r²SCAN predicts that Ag₂MgSnSe₄ in Pc, monoclinic has a volume per atom of 27.4 Å^3/atom. Measurements on unstrained TiNiGa (P-62m) find a volume of 14.08 Å³/atom (diffraction). GGA-PBEsol gives TiNiGa in P6̄2m, hexagonal (-0.5% (101̄0) biaxial strain) a volume per atom of 13.3 Å^3/atom. As measured, MoF3 (R-3c) has a volume of 14.10 Å³/atom (diffraction). mBEEF predicts that molybdenum trifluoride (MoF₃) in R3̄c, rhombohedral (remark: not the ground state) has a volume per atom of 14.3 Å^3/atom. Measurements on CeCoGeH (P4/nmm) find a volume of 15.78 Å³/atom (diffraction). MACE-MPA-0 (machine-learned potential) predicts that CeCoGeH in P4/nmm, tetragonal has a volume per atom of 14.7 Å^3/atom. r²SCAN predicts that Sr₃RhC₄ in C2/m, monoclinic has a volume per atom of 18.7 Å^3/atom. r2SCAN+rVV10 gives C₂₂H₃₂N₂O₅ in P1, triclinic a volume per atom of 8.6 Å^3/atom. r2SCAN+rVV10 gives Sr₂MgPbO in P4/mmm, tetragonal a volume per atom of 24.0 Å^3/atom. optB86b-vdW gives TaSe3 in Pnma a volume per atom of 21.4 Å^3/atom.